DFT results

r²SCAN gives a neutral N monovacancy in Th$_{3}$AsN$_{3}$ (space group R$\bar{3}$) (remark: unsure) a change in net magnetic moment per vacancy of 0.00 Bohr magnetons.

r²SCAN+U+rVV10 predicts that Mn$_{4}$Co$_{2}$CaO$_{12}$ (space group C2) has a number of 3d electrons per cobalt atom in filled states of 7.2, a barycentre of the filled part of the Co 3d band referenced to the valence band edge E$_{v}$ of -2.14 eV, a number of 3d electrons per manganese atom in filled states of 4.8, a barycentre of the filled part of the Mn 3d band referenced to the valence band edge E$_{v}$ of -4.15 eV, a number of 2p electrons per oxygen atom in filled states of 4.9 and a barycentre of the filled part of the O 2p band referenced to the valence band edge E$_{v}$ of -3.31 eV.

r²SCAN with spin–orbit coupling gives Ba$_{4}$Ge$_{2}$Te$_{5}$Se$_{3}$ (space group P1) a spin splitting of the valence band of 0.00 meV, a valence-band spin-splitting coefficient α of 0.13 eV Å, a CB spin splitting of 0.00 meV and a SOC-induced spin-splitting parameter α (conduction band) of 0.14 eV Å.

r²SCAN shifted to the HSE06 gap predicts that LiHgPu2O8 (space group Cmmm) has a calculated absorption onset relative to the band gap of 0.03 eV, a direct optical absorption onset E$_{onset}$ at 10 μm⁻¹ of 0.74 eV, a direct optical absorption coefficient α at λ = 589 nm of 11 per μm and a limiting efficiency of a 0.5-micrometre-thick solar cell based on the direct absorption spectrum of 22.2 %.

r²SCAN+rVV10 gives Fm$\bar{3}$m Cu (111) on top of P$\bar{3}$m1 MgO$_{2}$H$_{2}$ (0001) (remark: this method failed a lab check: work of separation) a W$_{sep}$ of 0.434 J m-2.

vdW-DF2 predicts that TaNb2W2Si10 (space group Fmmm) has a calculated bandgap of 0.00 eV.

HSE06 predicts that Ga$_{4}$Ag$_{3}$PdSrBa (space group I2$_{1}$2$_{1}$2$_{1}$) (uniaxial ε_[001] = +4.5%, ε$_{⊥}$ = 0) has an average DOS within approximately ±0.4 eV of the Fermi level of 0.452 states/eV per atom, an energy relative to the unstrained structure of 8.545 meV atom⁻¹ and a σ (uniaxial, tension positive) of 2.452 GPa.

r²SCAN with HSE06 band edges gives a Co-on-Mg substitution in ordered Mg$_{0.8}$Hg$_{0.2}$S (space group R3m) (under growth conditions most conducive to the defect, on the 3a site at (0, 0, 0)) a formation energy for E$_{F}$ in the middle of the band gap of 0.31 eV.

r²SCAN+rVV10 predicts that BiAs$_{3}$ (space group Pmm2) has a total DOS at the Fermi energy calculated with SOC of 0.10 per eV per atom.

r²SCAN gives the SnRhEr (11$\bar{2}$1) surface (space group P$\bar{6}$2m) (outermost layer 2 Rh, subsurface 2 Er) a work function of 3.87 eV.

HSE06 predicts that a Ga monovacancy in ordered Sc$_{0.25}$Ga$_{0.75}$N (space group Cm) (Wyckoff position 2a (0.5, 0, 0.49)) (remark: further charges may be stable) has an emission bandwidth at 300 K for hole capture by a center of charge -2 of 0.46 eV.

r²SCAN gives Pd$_{12}$Mg$_{3}$Sb (space group P4/mmm) a bare conduction-electron plasma energy E$_{p}$ of 3.67 eV, a smallest principal Drude plasma energy ħω_p of 3.44 eV, a quasi-static Q$_{LSPR}$ (−ε$_{1}$/ε$_{2}$) at 633 nm of 0.25, a solar absorptivity of the opaque material of 34 %, a visible light transmittance of a 10 nm film of 22 % and a width of the hyperbolic region of 0.00 eV.

PBEsol gives Ni$_{2}$La$_{2}$SiAs (space group P$\bar{6}$m2) a frequency of the lowest Γ-point optical mode (negative values denote imaginary frequencies) of 82.53 cm-1, a phonon-induced electrical resistivity parallel to the basal plane at 300 K of 30.12 micro-ohm cm, a c-axis resistivity due to electron-phonon scattering at 300 K of 464.3 micro-ohm cm, an electron-phonon coupling strength λ of 0.311 and an electron mean free path (EMFP) at 300 K of 6.020 nm.

r²SCAN+U gives the BiCr$_{3}$B$_{4}$O$_{12}$ (01$\bar{1}$2) surface (space group R32) (outermost layer O, subsurface BiBO (out of BiCrB$_{2}$O$_{2}$) and O and, on the other side, outermost layer O, subsurface CrBO (out of BiCrB$_{2}$O$_{2}$), O and O) a mean E$_{surf}$ of 1.28 J m-2, an energy of occupied surface states above the valence band maximum of 0.39 eV, an energy separation of unfilled surface states below the conduction-band bottom of 1.17 eV and a mean surface stress (f$_{xx}$ + f$_{yy}$)/2 (tension positive) of 0.6 N/m.

r²SCAN+rVV10 predicts that Co$_{4}$IrNi$_{3}$ (space group C222) has an average DOS within approximately ±0.4 eV of the Fermi level of 0.843 states/eV per atom, a degree of spin polarisation around E$_{F}$ of -58.20 %, a highest spin moment of any atom of 2.019 Bohr magnetons and a mixing energy relative to IrCo and NiCo in the I41/amd structure of -6.186 meV atom⁻¹.

r²SCAN gives the (10-2) surface of monoclinic Ag2Mo2O7 (space group P21/c) a surface ionization potential of 7.12 eV.

r²SCAN predicts that LaCa$_{6}$Sr (space group C2/m) has an elastic modulus c$_{46}$ of -0.5 GPa.

Experimentally, YAl3(BO3)4 (R32) has a refractive index of 1.7553 (at 1064 nm, in the basal plane) and a size of the birefringence of 0.0684 (at 1064 nm). HSE06 gives YAB (YAl3(BO3)4) (space group R32) an ion-clamped dielectric constant of 3.01, a RI of 1.74, a birefringence magnitude of 0.073, a below-gap reflectance of 0.072 and a clamped-ion polarisability of 17.2 Å³ per formula unit.

r²SCAN+rVV10 gives EuRb$_{2}$Br$_{4}$ (space group Pbam) a formation energy from the elements of -2.13 eV/atom.

r²SCAN gives YBaGe$_{4}$N$_{7}$ (space group P6$_{3}$mc) (T = 300 K) a cubic force at classical thermal amplitudes (% of harmonic) of 14, a 4ph percentage of the scattering rate of heat-carrying modes of 11 and a wave-like tunneling share of κ$_{L}$ in percent of 4.

r²SCAN predicts that Zn$_{9}$Ni$_{3}$Sc (space group C2/m) has a scandium electric field gradient (V$_{zz}$) of 1.65 ×10²¹ V/m², an EFG asymmetry parameter η at the Sc site of 0.65, an absolute value of eQV_zz/h at the scandium nucleus of 8.80 MHz and a maximum scandium nuclear quadrupole resonance (NQR) frequency of 1.80 MHz.

r²SCAN with spin–orbit coupling predicts that ZrCuSiAs-type ZnLaAsO (remark: The undoped crystal's own electrons and holes change the coefficient by 10 μV/K or more up to 10¹⁸ per cm³ at 900 K, and the second set's often at heavier doping and lower temperature too. Those values hang on the gap, and on giving electrons and holes the same relaxation time. r2SCAN usually makes a gap too narrow. HSE06 gives these bands a gap of 1.21 eV) has an intrinsic thermopower at 600 K of -264 μV K⁻¹ and an intrinsic thermopower at 900 K of -176 μV K⁻¹.

HSE06, with r²SCAN's spin-orbit correction predicts that ScAuS$_{2}$ (space group R$\bar{3}$m) has a calculated photodiode band gap of 2.06 eV.

r²SCAN+rVV10 predicts that HfKCsS$_{3}$ (space group C2/c) has a m$_{h}$ at 12° to [001] of 0.77 m₀ and an effective hole mass along a direction tilted 12° from the normal to the b–c plane of 1.8 m₀.